CoFeNiPt [Pmmm] | rMS-RPBEl | magnetization M: 1.45 μB per atom; vs measured: CoFeNiPt (alloy, Fm-3m): saturation moment per atom 1.452 μB (50 K, isothermal magnetization)
Cu$_3$O$_4$Ti [C2/m] | r2SCAN+U | magnetization M: 0.00 μB per atom
Gd$_5$Si$_3$ [P6$_3$/mcm] | HSEsol | magnetization M: 4.75 μB per atom
AlH$_2$O$_4$Tl [Pc] | r2SCAN+rVV10 | magnetization M: 0.00 μB per atom
CoCrF$_6$ [P$\bar{1}$] | r2SCAN+U | magnetization M: 0.12 μB per atom
ClHfK$_2$Te$_2$ [P6$_3$/mmc] | r2SCAN+rVV10 (remark: the magnetic order is undecided) | magnetization M: 0.03 μB per atom
TlScCr2O8 [P-3m1] | r2SCAN+U | magnetization M: 0.00 μB per atom
Co$_2$Ni$_3$ [C2/m] | DFT (PBEsol) | magnetization M: 1.04 μB per atom
Ba$_3$IrO$_6$ [P4/mnc] | r2SCAN meta-GGA | magnetization M: 0.00 μB per atom
CdNaP [P4/nmm] | r2SCAN meta-GGA | magnetization M: 0.00 μB per atom
Fe$_3$Ir$_8$ [C2/m], applied [001]–[010] shear of +3.38% | DFT-LDA | magnetization M: 0.45 μB per atom
KO$_3$Ru [P2$_1$/c], under biaxial strain of +1% in the (001) plane, other dimensions fixed | HSE06 hybrid DFT (remark: doubtful: two programs disagree under PBEsol) | magnetization M: 0.20 μB per atom
Ti4VN4 [I4/m] | r2SCAN meta-GGA | magnetization M: 0.15 μB per atom
F$_8$KNa$_2$Th [I$\bar{4}$m2] | r2SCAN meta-GGA | magnetization M: 0.08 μB per atom
Fe$_2$La$_3$O$_{10}$ [C2/m] | r2SCAN+U | magnetization M: 0.47 μB per atom
Ni$_3$Pd$_2$V$_2$ [C2/m] | r2SCAN meta-GGA | magnetization M: 0.00 μB per atom